{"formula": "In8Sn3", "sg": "C2/m", "xc": "r²SCAN", "calculated E_gap with SO coupling [eV]": 0.00}
{"formula": "Ba₃Au₂Al₂ intermetallic", "sg": "Immm", "xc": "r²SCAN", "remark": "metallic, and in good metals electrons carry most of the heat", "bulk/shear modulus ratio": 3.85, "vl [km/s]": 2.76, "shear wave velocity [km/s]": 1.21, "mean acoustic wave velocity [km/s]": 1.37, "Debye characteristic temperature [K]": 128, "κL,min [W/(m·K)]": 0.28}
{"formula": "LaCuSnTeSe2", "sg": "Cmcm", "xc": "r2SCAN+rVV10", "CBM effective mass [mₑ]": 0.59}
{"formula": "Fm-3m LiF(100) on I-4 ZnAl2Se4(001), fit 2", "xc": "r2SCAN+rVV10", "work of separation (WoS) [J m-2]": 0.265, "shortest film–substrate distance [Å]": 1.76, "interface dipole (ID) [eV]": -3.10}
{"formula": "C₁₄H₃₀Cl₂N₄O₈", "sg": "P1", "case": "at 2 GPa", "xc": "rVV10", "longest center-to-vertex distance in the Cl coordination polyhedron [Å]": 1.496, "volume change [%]": -7.848}
{"formula": "AlAu₇ intermetallic", "sg": "P2/m", "xc": "SevenNet-0 (machine-learned potential)", "wavenumber of the lowest-lying optical phonon at the Brillouin zone centre (negative if imaginary) [cm-1]": 28.21}
{"formula": "barium zinc oxide (BaZn₂O₃)", "sg": "Immm", "xc": "LDA", "E_form [eV/atom]": -2.15}
{"formula": "CeIrIn₅ intermetallic", "sg": "P4/mmm", "xc": "r²SCAN", "magnetic moment [μB per atom]": 0.00}
{"formula": "YGa₆–β-Ga₂O₃(001) interface", "xc": "r2SCAN with HSE06 band edges", "remark": "this method failed its lab check", "electron injection barrier [eV]": -0.06, "hole injection barrier [eV]": 4.24}
{"formula": "ZnAlON", "sg": "Pca2₁", "case": "electrons", "xc": "HSE06+SOC", "thermopower S with 1e+18 carriers/cm³ at 300 K [μV/K]": -336, "thermopower S with 1e+19 carriers/cm³ at 300 K [μV/K]": -154, "thermopower S with 1e+20 carriers/cm³ at 300 K [μV/K]": -42}
{"formula": "a-B₂O₃–InGaAs₂ interface", "xc": "dielectric-dependent PBE0", "remark": "a learned potential made the glass; this method failed its lab check", "calculated dielectric film band gap (Eg) [eV]": 10.383}
{"formula": "MgMoNi₆ intermetallic", "sg": "P4/mmm", "xc": "r²SCAN", "E_form [eV/atom]": -0.07}
{"formula": "Li2Mg2(SO4)3", "sg": "Pbcn", "case": "N on O's site, site 8d at 0.18 0.17 0.74", "xc": "r2SCAN with HSE06 band edges", "number of unpaired spins in charge state +1": 2, "number of unpaired spins in charge state 0": 1, "number of unpaired spins in charge state -1": 0.00}
{"formula": "Y₂NCl₃", "sg": "Pbcn", "case": "at 300 K", "xc": "r²SCAN", "phonon thermal conductivity along the a axis [W/(m·K)]": 1.2, "κL along b [W/(m·K)]": 1.2, "lattice thermal conductivity along the c axis [W/(m·K)]": 2.8}
{"formula": "ZrCo₄Ga intermetallic", "sg": "F-43m", "xc": "r²SCAN", "magnetic moment [μB per atom]": 1.06}
{"formula": "AlBN₂", "sg": "P-4m2", "xc": "LDA", "atomic volume [Å³ per atom]": 7.9}
{"formula": "Cd₃HgSTe₃", "sg": "P3m1", "case": "-1% uniaxial strain along [11-20]", "xc": "SOGGA11-X", "atomic volume [Å³ per atom]": 33.2}
{"formula": "strontium tantalum nitride (Sr₂TaN₃)", "sg": "C2/c", "case": "holes", "xc": "r2SCAN+SOC", "thermopower S with 1e+18 carriers/cm³ at 600 K [μV/K]": 752, "thermopower S with 1e+19 carriers/cm³ at 600 K [μV/K]": 554, "thermopower S with 1e+20 carriers/cm³ at 600 K [μV/K]": 356, "thermopower S with 1e+21 carriers/cm³ at 600 K [μV/K]": 163}
{"formula": "monoclinic Cu₂GeS₃", "xc": "r²SCAN", "average QTAIM atomic volume of Cu [Å3]": 13.5, "average QTAIM atomic volume of Ge [Å3]": 13.7, "average QTAIM atomic volume of S [Å3]": 23.0}
{"formula": "lithium manganese indium sulfide (Li₂MnInS₄)", "sg": "P2/m", "xc": "r²SCAN", "per-atom electron population of the occupied Mn(3d) states": 5.2, "centroid of the occupied Mn 3d PDOS (EF = 0) [eV]": -3.44, "per-atom electron population of the occupied In(5s) states": 0.9, "centroid of the occupied In 5s PDOS (EF = 0) [eV]": -6.98, "per-atom electron population of the occupied In(5p) states": 1.6, "per-atom electron population of the occupied S(3p) states": 4.9}
{"formula": "sodium cerium plutonium sulfide (Na₂CePuS₄)", "sg": "P2/m", "xc": "HSE06", "calculated E_gap [eV]": 2.70}
{"formula": "Ba₄SrH₄(CN₂)₃", "sg": "C2/m", "xc": "an estimate of Ce³⁺'s light (PBEsol ΔSCF and a learned potential's force constants, scaled to measurement)", "est. Ce(III) 5d-to-4f transition energy in emission [eV]": 2.77}
{"formula": "Li₂TeI₆", "sg": "R-3", "xc": "r2SCAN+rVV10", "E above hull [meV atom⁻¹]": 0.0, "E_coh [eV/atom]": 2.31, "ρ_calc [g cm⁻³]": 4.79, "SOC-corrected formation energy [eV/atom]": -0.690}
{"formula": "palladium vanadium oxide (Pd₂VO₆)", "sg": "P4₂/mnm", "xc": "r2SCAN shifted to the HSE06 gap", "calculated offset of the absorption onset above the band gap [eV]": 0.16, "E_onset (direct absorption, α = 10/μm) [eV]": 1.42, "absorption coefficient at 589 nm from direct transitions [per μm]": 28, "ideal PCE at 0.5 μm absorber thickness (direct transitions only) [%]": 28.2}